{"formula": "Y3Rh2Zn9", "sg": "Immm, orthorhombic", "xc": "DFT (r2SCAN)", "number of electrons in occupied 4d states per Y atom": 2.6, "centroid of the occupied Y 4d PDOS (E_F = 0) [eV]": -2.25, "number of electrons in occupied 4d states per Rh atom": 8.7, "centroid of the occupied Rh 4d PDOS (E_F = 0) [eV]": -2.29, "number of electrons in occupied 3d states per Zn atom": 10, "centroid of the occupied Zn 3d PDOS (E_F = 0) [eV]": -7.40}
{"formula": "orthorhombic Gd3NbO7(010)/cubic MgS(100)", "xc": "r²SCAN+rVV10", "work of separation W_sep [J/m2]": 0.827, "shortest interatomic distance across the interface [Å]": 1.86, "interfacial dipole [eV]": 0.678}
{"formula": "galena (PbS)", "sg": "Fm-3m", "case": "+1% uniaxial strain along [110]", "xc": "hybrid DFT (HSE06)", "remark": "without LO-TO splitting", "highest Γ-point phonon frequency [cm-1]": 39, "expt.": "unstrained PbS (Fm-3m): highest zone-centre phonon = 65.04 cm⁻¹ (300 K, zone-centre TO phonon)"}
{"formula": "CsCl-type cesium bromide", "xc": "hybrid DFT (HSE06)", "theoretical band gap [eV]": 5.45, "expt.": "band gap = 7.3 eV"}
{"formula": "In5Ga2Sn5", "sg": "C2/m", "xc": "DFT (r2SCAN)", "number of electrons in occupied 4p states per Ga atom": 1.8, "centroid of the occupied Ga 4p PDOS (E_F = 0) [eV]": -3.70, "number of electrons in occupied 5s states per Sn atom": 1.6, "centroid of the occupied Sn 5s PDOS (E_F = 0) [eV]": -6.51, "number of electrons in occupied 5p states per Sn atom": 2.3, "centroid of the occupied Sn 5p PDOS (E_F = 0) [eV]": -3.11}
{"formula": "PuIn2Bi", "sg": "P4/mmm", "xc": "r²SCAN+rVV10", "total magnetic moment per atom [μ_B/atom]": 0.00}
{"formula": "Sc3Cu3Bi4", "sg": "I-43d, cubic", "xc": "DFT (r2SCAN)", "elastic modulus c11 [GPa]": 135, "elastic modulus c12 [GPa]": 47.8, "elastic modulus c44 [GPa]": 35.9}
{"formula": "CaLuCuSe3", "sg": "Cmcm", "xc": "DFT (r2SCAN)", "hole mass parallel to the c-axis [m₀]": 0.56, "m*_h,a [m₀]": 0.86, "b-axis hole effective mass [m₀]": 2.0}
{"formula": "Ta2ReS5Se", "sg": "Cm", "case": "sheet, 1 layer", "xc": "r²SCAN+D3(BJ)", "cleavage energy [J/m2]": 0.47}
{"formula": "In3Te", "sg": "Imm2", "xc": "DFT (PBEsol)", "DOS within ~0.2 eV of E_F [states/eV per atom]": 0.287, "average Fermi velocity [10⁵ m/s]": 9.276}
{"formula": "ZnGe0.875Si0.125N2", "sg": "Pna2_1, orthorhombic", "case": "disordered solid solution", "xc": "DFT (r2SCAN)", "atomic volume [A^3/atom]": 11.2}
{"formula": "CIN", "sg": "R3m, rhombohedral", "case": "at 4 gigapascals", "xc": "HSE12", "theoretical minimum direct band gap [eV]": 5.710}
{"formula": "LaFeN3", "sg": "C2/m, monoclinic", "xc": "r²SCAN shifted to the HSE06 gap", "theoretical onset–gap separation (E_onset − E_gap) [eV]": 0.06, "optical absorption edge at 10 μm⁻¹ (direct transitions only) [eV]": 2.08, "absorption coefficient at 589 nm from direct transitions [per μm]": 11, "ideal solar conversion efficiency of a 0.5 micron thick PV cell without phonon-assisted absorption [%]": 26.1}
{"formula": "C15H16F3NO4", "sg": "P-1, triclinic", "xc": "r²SCAN+rVV10 shifted to the HSE06 gap", "optical absorption edge at 1 μm⁻¹ (direct transitions only) [eV]": 3.49, "theoretical onset–gap separation (E_onset − E_gap) [eV]": 0.06, "optical absorption edge at 10 μm⁻¹ (direct transitions only) [eV]": 3.71, "absorption coefficient at 589 nm from direct transitions [per μm]": 0.00, "ideal solar conversion efficiency of a 0.5 micron thick PV cell without phonon-assisted absorption [%]": 1.3}
{"formula": "AgScF5", "sg": "Immm", "xc": "DFT (r2SCAN)", "remark": "has imaginary modes; without LO-TO splitting", "highest Γ-point phonon frequency [cm-1]": 574}
{"formula": "MnH2Se2O8", "sg": "P21/c", "xc": "r²SCAN+U", "mean Bader atomic volume of manganese [Å^3]": 9.9, "mean Bader atomic volume of hydrogen [Å^3]": 1.6, "mean Bader atomic volume of selenium [Å^3]": 8.3, "mean Bader atomic volume of oxygen [Å^3]": 16.7}
{"formula": "CaBe5As4", "sg": "P-3m1, trigonal", "xc": "PET-MAD-S 1.6 (machine-learned potential)", "remark": "without LO-TO splitting", "highest Γ-point phonon frequency [cm-1]": 503}
{"formula": "HfZrO4", "sg": "Pc", "case": "Ga on Hf's site next to a vacancy of O, an ordered alloy", "xc": "hybrid DFT (HSE06)", "ε(2-/3-) − E_v [eV]": 5.16, "E_c − ε(2-/3-) [eV]": 0.42}
{"formula": "Pd3S", "sg": "Cmcm, orthorhombic", "case": "dilute lanthanum dopant on a palladium site", "xc": "DFT (r2SCAN)", "remark": "with a chemical potential of -0.06 eV for the replaced atom", "solution energy referenced to the solute's elemental chemical potential [eV]": -2.65}
{"formula": "C20H20AsF6O4S12", "sg": "P-1, triclinic", "case": "at 1 gigapascals", "xc": "OFR2", "DOS within ~0.4 eV of E_F [states/eV per atom]": 0.070}
{"formula": "CdGa4P4Se", "sg": "R3m, rhombohedral", "xc": "DFT (r2SCAN)", "harmonic average of the effective mass of holes over crystal directions [m₀]": 0.259}
{"formula": "CsKPtH2", "sg": "R3m, rhombohedral", "xc": "r²SCAN with spin–orbit coupling", "spin splitting of the valence band [meV]": 230, "conduction-band spin splitting [meV]": 28}
{"formula": "montebrasite (LiHAlPO5)", "case": "lead dopant on an aluminum site (site 1 of 2), 1/4 substitution", "xc": "DFT (PBEsol)", "theoretical largest E_g near the Fermi energy [eV]": 3.565, "theoretical electronic gap between occupied and empty levels [eV]": 0.030}
{"formula": "cubic boron arsenide", "xc": "B3LYP", "theoretical band gap [eV]": 2.49, "expt.": "band gap = 1.82 eV (zincblende)"}
{"formula": "PtNi2Cu3Al6", "sg": "Fmm2, orthorhombic", "xc": "DFT (PBEsol)", "DOS within ~0.4 eV of E_F [states/eV per atom]": 0.245}
{"formula": "Li2CdNpF8", "sg": "I-4, tetragonal", "xc": "DFT (r2SCAN)", "magnitude of m_s(Np) with SOC [Bohr magnetons]": 2.49, "total spin magnetic moment with spin-orbit coupling [μB per formula unit]": 2.87}
{"formula": "Sc6PtAs2Se3", "sg": "C2/m, monoclinic", "xc": "DFT (r2SCAN)", "shear modulus μ [GPa]": 47.7, "E [GPa]": 121, "transverse contraction ratio": 0.27, "mass density [g/cc]": 5.73, "modulus of hydrostatic compression [GPa]": 86.9, "universal elastic anisotropy index": 0.64}
{"formula": "C14H9ClN2O2S", "sg": "P-1", "xc": "hybrid DFT (HSE06)", "theoretical smallest direct gap [eV]": 3.01, "theoretical E_g^SOC [eV]": 3.01}
{"formula": "Sc2Si3Ge3", "sg": "C2/m", "xc": "PET-OMat-S (machine-learned potential)", "enthalpy of formation [eV per atom]": -0.34}
{"formula": "Pb3GeTe4", "sg": "I-43m, cubic", "xc": "r²SCAN+rVV10", "mass density [g/cc]": 7.46, "E_compound − E_competing phases [meV/atom]": 38, "energy of cohesion [eV per atom]": 3.25}
{"formula": "cubic LaPd3(110) contact on tetragonal CuInSe2(110)", "xc": "r²SCAN+rVV10 with HSE06 band edges", "remark": "this method failed a lab check: a barrier's change between two metals on one substrate", "electron Schottky barrier [eV]": 0.0520, "hole Schottky barrier [eV]": 0.689}
{"formula": "amorphous Zr-Zn-O (cation ratio Zr:Zn = 63:37)", "xc": "r²SCAN+rVV10", "remark": "a learned potential made the glass; this method failed its lab check; its conductivities tend to be low", "Allen-Feldman thermal conductivity at 600 K [W m⁻¹ K⁻¹]": 1.15}